Simulation summary

When Cu₂MnSiS₄ (Pmn2₁) is calculated with HSE06, the calculated least direct gap is 2.89 eV.

When Cu₃AlSe₄ (I-42m) is calculated with r2SCAN, the states at the Fermi level is 0.76 per eV per atom.

We ran HSE06 on the point defect F(O) in Ba₂Y(CO₃)₂F₃ (Pbcn) (Wyckoff position 8d at (0.09, 0.48, 0.89)) (remark: further charges may be stable) and found that its transition level above valence band (+1/-1) is 4.05 eV and its transition level below conduction band (+1/-1) is 3.31 eV.

We ran r2SCAN on Ba₂NdIrO₆ (Fm-3m) and found that its site moments without 4f moments (Ir) is 0.87 μB and its site moments without 4f moments (O) is 0.12 μB.

When AgZn₂GaSe₄ (Pm) is calculated with r2SCAN, the nearest neighbours (Ga–Se) is 2.34 Å, the nearest neighbours (Zn–Se) is 2.39 Å and the nearest neighbours (Ag–Se) is 2.58 Å.

When InBr₂Cl (C2) is calculated with HSE06+D3, the mean distance from Cl to its 2 nearest neighbours is 2.553 Å and the mean distance from Br to its 2 nearest neighbours is 2.677 Å.

We ran r2SCAN on YCu₄Zn₈ (I4/mmm) and found that its wavelength (dip in reflectance) is 420 nm and its reflectance (dip in reflectance) is 48 %.

When Mg₂Cu₂SbAs (Pm) is calculated with r2SCAN, the states at the Fermi level is 0.067 per eV per atom.

When GeI₂Cl₂ (C2/c) is calculated with r²SCAN+rVV10 (remark: the crystal is unstable), the energy to give off solid I is 0.20 eV per I atom.

We ran r2SCAN on MnFe₃ (P-6m2) and found that its interband ε2 (3 eV) is 15 and its interband ε2 (5 eV) is 5.8.

When MgCd₂ZnSe₄ (Pm) (pressurized to 1 GPa) is calculated with r2SCAN, the lattice constant a is 6.875 Å, the lattice constant b is 4.185 Å, the lattice constant c is 7.275 Å, the density is 5.001 g/cm³, the mean distance to the nearest neighbour is 2.524 Å and the shortest distance from Mg to its first shell of neighbours is 2.551 Å.

We ran r²SCAN+rVV10 on the TiAl (001) [P4/mmm]/GaSb (100) [F-43m] interface and found that its shortest distance across is 2.67 Å and its interface dipole is 0.59 eV.

We ran r²SCAN+rVV10, harmonic on zinc-blende CdSe (F-43m) and found that its lowest optical phonon at Γ (negative if imaginary) by r2SCAN is 168 cm⁻¹, its highest phonon at Γ without the LO shift by r2SCAN is 168 cm⁻¹, its lowest phonon among the waves that double the cell (negative if imaginary) by r2SCAN is 31 cm⁻¹, its most imaginary phonon (negative, or 0 if there is none) by r2SCAN is 0 cm⁻¹, its top of the phonon spectrum by r2SCAN is 206 cm⁻¹ and its mean phonon frequency by r2SCAN is 124 cm⁻¹. In experiments on it, the zone-centre TO phonon is 169 cm⁻¹ (zincblende, 300 K).

When WFe₂ScN (P4/mmm) is calculated with HSE06 (remark: doubtful), the formation energy is 0.0 eV/atom.

When the point defect Be(B) in Ba₃Si₂B₆O₁₆ (P-1) (Wyckoff 2i, x = 0.32, y = 0.76, z = 0.3, growth conditions giving the defect its lowest formation energy) is calculated with r²SCAN with HSE06 band edges, the formation energy with Fermi level in mid gap is -0.88 eV.

When Cu₂MnS₃ (Fdd2) is calculated with r²SCAN, from the optical spectrum, the plasma energy of the free electrons is 3.80 eV.

When MgGeO3 (P21/m) (at 300 K) is calculated with r²SCAN+rVV10, the frequency below which heat is carried (50%) is 107 cm-1 and the frequency below which heat is carried (90%) is 245 cm-1.

We ran r²SCAN+rVV10 on NaCrSi2O6 (C2/c) and found that its spin moment of Cr is 2.39 μB. As measured, it has an ordered moment of 2.3 μB (for Cr).

We ran PBEsol on In₅As₃S₂O (Pmm2) (remark: doubtful: the cell and its end members may not have kept one structure) and found that its energy of mixing from In5As3S3 and In5As3O3 in the Pmm2 structure is -8.499 meV/atom.

When InGeSe₃ (P-31m) is calculated with r²SCAN+rVV10, the highest phonon frequency is 326 cm-1, the mean phonon frequency is 148 cm-1, the Debye temperature of the mean phonon frequency is 284 K, the widest phonon gap is 41 cm-1, the zero point energy is 27.5 meV/atom and the isochoric specific heat at 298 K is 0.279 J/(g K).

We ran r²SCAN+rVV10 on Ra₄PoI₅ (Immm) and found that its daylight through a 10 nm film is 95 %, its width of hyperbolic range is 0.51 eV and its mean interband ε2 from 800 to 2500 nm is 2.4.

We ran PBEsol on CdGa4Sb4S (R3m) and found that its lowest optical phonon at the zone centre (negative if imaginary) is 29.61 cm⁻¹.

When a Zn₅Al₃(221) slab (Cmmm) (terminated by Zn₅Al₃ over Zn₅Al₃) is calculated with r2SCAN, the tensile surface stress averaged over directions is 2.4 N/m.

We ran r2SCAN on CsPrTa₂O₇ (P4/mmm) and found that its bulk modulus is 86 GPa.